First-principles data

- La2Lu3YMoSb2 [P-6m2]: r2SCAN cell volume per atom 28.7 Å³/atom
- α-lithium aluminum oxide: PBEsol frequency of the lowest Γ-point optical mode (negative values denote imaginary frequencies) 255.7 cm^-1, average lattice thermal conductivity at 300 K 23.90 W/(m·K), phonon thermal conductivity κ_ph in the plane normal to c at 300 K 30.70 W/(m·K), lattice thermal conductivity κ_L along c at 300 K 10.30 W/(m·K), direction-averaged lattice contribution to the thermal conductivity at 300 K with every element isotopically pure 24.88 W/(m·K) [observed: LiAlO2 (P41212): thermal conductivity = 13.5 W/(m K) (300 K, experimental value quoted from Ortiz et al.)]
- AlNi7P2 [I4/mmm]: r2SCAN cell volume per atom 11.4 Å³/atom
- AgPdSn [P4/nmm]: r2SCAN reflectance at 450 nm 55 %, reflectance at 550 nm 53 %, reflectance at 633 nm 63 %, reflectance at 650 nm 66 %
- Au2Mg2Sr [I4/mmm]: r2SCAN rigidity modulus 19.4 GPa, elastic modulus 52.2 GPa, Poisson's ratio ν 0.35, mass per unit volume 7.45 g/cm3, B 56.0 GPa, universal anisotropic index 0.18
- Al3C3Ti [P6_3/mmc]: r2SCAN nearest-neighbour bond length d(Al–C) 1.90 Å, nearest-neighbour bond length d(Ti–C) 2.34 Å
- GeMgS3 [P2_1/c]: r2SCAN+rVV10 B/G 1.57, longitudinal wave velocity 3.68 km s⁻¹, transverse wave speed c_T 2.16 km s⁻¹, mean acoustic wave velocity 2.39 km s⁻¹, Debye temp. 246 K, minimum lattice thermal conductivity 0.53 W/(m·K)
- hexagonal La2O3 [P-3m1], Al on La's site next to interstitial O: HSE06 pairing energy (positive = bound) for (Al_La-O_i)[+] formed from Al_La[+] + O_i[0] 0.32 eV, pairing energy (positive = bound) for (Al_La-O_i)[0] formed from Al_La[0] + O_i[0] -0.06 eV, pairing energy (positive = bound) for (Al_La-O_i)[2-] formed from Al_La[0] + O_i[2-] 0.54 eV
- HgSeSn [R3m]: r2SCAN+rVV10 shifted to the HSE06 gap long-wavelength refractive index 2.90, high-frequency dielectric constant 8.41, refractive index at a wavelength of 589 nm 3.92, double refraction at long wavelengths 0.031, birefringence value (Δn) at λ = 589 nm 0.388, photon energy hν at the 1 per micron onset of direct absorption 1.85 eV
- wurtzite beryllium oxide, beryllium vacancy, in the growth that favours it most: r2SCAN with HSE06 band edges (remark: further charges may be stable) formation energy at the VBM for charge state +3 2.48 eV, formation energy at the VBM for charge state -1 5.94 eV, formation energy at the VBM for charge state -2 9.35 eV
- Al2Au2Ba [I4/mmm]: r2SCAN ε_2^inter(0.5 eV) 51, ε_2^inter(0.75 eV) 32, ε_2^inter(1 eV) 40, ε_2^inter(1.25 eV) 29, ε_2^inter(1.5 eV) 18, ε_2^inter(2 eV) 12
- C17H12N2O3 [Cc]: r2SCAN+rVV10 shifted to the HSE06 gap long-wavelength refractive index 1.92, high-frequency dielectric constant 3.69, refractive index at a wavelength of 589 nm 2.03, double refraction at long wavelengths 0.598, birefringence value (Δn) at λ = 589 nm 0.750, Abbe number (ν_d) 9.7